Simulation summary

According to r2SCAN with HSE06's shift, non-crystalline 54.5HfO₂–31.8ZrO₂–13.6Al₂O₃ (mol%) (remark: a learned potential made the glass) has a computed optical band gap (Tauc) of 5.318 eV and a refractive index at 633 nm of 2.043. According to PET-OMat-S (machine-learned potential), MnPb [P2₁3] has a lowest zone-center optical phonon frequency (negative if imaginary) of 23.19 cm-1. According to r2SCAN+rVV10, Na₃USn₂Se₆ [C2/m] has an average volume of sodium atoms by Bader partitioning of 9.8 Å^3, an average volume of uranium atoms by Bader partitioning of 20.0 Å^3, an average volume of tin atoms by Bader partitioning of 23.1 Å^3 and an average volume of selenium atoms by Bader partitioning of 36.1 Å^3. According to BLYP, LaCuAl₃ [I4mm] has a V/N of 20.9 Å³ per atom. At the DFT-r2SCAN level, K2TiO3 [Cmcm] shows a pressure derivative of the band gap of -3.1 meV/GPa, a computed volume deformation potential of the band gap aV of 0.19 eV, a computed volume deformation potential of the minimum direct band gap of 0.19 eV and a hydrostatic bulk modulus of 60.4 GPa. At the r2SCAN+rVV10 with HSE06 band edges level, the VNi₃(001)/cubic LaAlO₃(100) interface, lattice match 2 (remark: this method failed a lab check: a barrier's change between two metals on one substrate) shows a Schottky barrier height for electrons of 0.870 eV and a Schottky barrier height for holes of 4.00 eV. At the r2SCAN+rVV10 level, Sn₄SBr₆ [C2/m] shows a first-neighbor distance r(Sn–S) of 2.63 Å and a first-neighbor distance r(Sn–Br) of 2.81 Å. At the HSE06 + spin-orbit coupling level, holes in IrSiTe [P21/c] shows a peak thermoelectric power factor per relaxation time at 300 K for a thermopower magnitude of 100 μV/K or more of 25 ×10¹⁰ W/(m K² s). At the r2SCAN+rVV10 level, substitutional hafnium on the scandium site (HfSc) (site 1 of 3) in Sc₃MnS₆ [R3] (1 of 9 replaced) (remark: doubtful: it includes the strain energy of another functional's geometry) shows a substitution energy E_sub of -0.14 eV. At the r2SCAN+U level, Cu₃TiCl₂F₆ [P1̄] shows an EFG Vzz (Ti) of -7.18 ×10²¹ V/m², a Ti-site field-gradient asymmetry parameter of 0.08, a Ti NQCC (absolute value) of 42.9 MHz, a Ti NQR frequency ν_NQR (highest line) of 9.18 MHz, an EFG Vzz (Cl) of -9.57 ×10²¹ V/m² and a Cl-site field-gradient asymmetry parameter of 0.92. At the r2SCAN+U level, Sr3CoTi2O9 [P-3m1] shows a max. atomic-sphere spin moment ms of 0.98 μ_B. According to DFT-r2SCAN, MgTe [F-43m] has a V/N of 33.7 Å³ per atom. As measured, MgTe (P63mc) has a volume of 33.00 Å³/atom (diffraction).